Computed values

Within DFT (LDA), AsCoZr in F4̄3m is found to have a mean atomic volume of 15.6 A^3/atom.
Within DFT-PBEsol, Zn(Al) in scandium orthoaluminate (ScAlO₃) in R32 (1 out of 8) is found to have a substitution energy E_sub of 5.79 eV.
A15 Mo₃Os in Pm3̄n was studied in DFT-r2SCAN, where its mean atomic volume equals 15.3 A^3/atom. In experiments on it, the volume is 15.33 Å³/atom (diffraction).
Within PET-OMat-S (machine-learned potential), Ti2CuAl in P4/mmm is found to have a wavenumber of the lowest-lying optical phonon at the Brillouin zone centre (negative if imaginary) of 151.2 cm-1.
Within a calculation of effective masses (r²SCAN on HSE06's structure, without spin-orbit coupling), inverse spinel MgGa2O4 in Imma is found to have an average effective mass of holes of 1.85 m₀, an electron density-of-states effective mass of 0.29 m₀, a smallest principal value of the conduction-band effective mass tensor of 0.27 m₀, a maximum directional electron effective mass of 0.31 m₀, a splitting between the lowest and next conduction bands at the conduction band minimum of 2.66 eV and a density of states effective mass of holes m_dh of 4.79 m₀.
S₂SnTi in R3̄m was studied in r²SCAN+rVV10, where its spectral width of the hyperbolic region equals 0.28 eV, its C* equals 9, its L* colour parameter equals 79, its CIE a* equals -3, its CIELAB b* equals 9 and its minimum plasma frequency over polarization directions equals 3.66 eV.
AuLuO₂ in R3̄m was studied in HSE06, of the electrons alone, at long wavelengths, where its birefringence δ equals 0.143 and its refr. index equals 2.219.
Within DFT-PBEsol, rhombohedral Al4C3 in R-3m (+2.25% uniaxial strain along [0001]) is found to have a wavenumber of the lowest-lying optical phonon at the Brillouin zone centre (negative if imaginary) of 166.0 cm-1, an average lattice thermal conductivity at 300 K of 23.91 W m-1 K-1, a lattice thermal conductivity perpendicular to the c axis at 300 K of 25.05 W m-1 K-1, a κ_L along the c axis at 300 K of 21.62 W m-1 K-1 and a mean phonon thermal conductivity κ_ph at 300 K, excluding phonon-isotope scattering of 23.97 W m-1 K-1.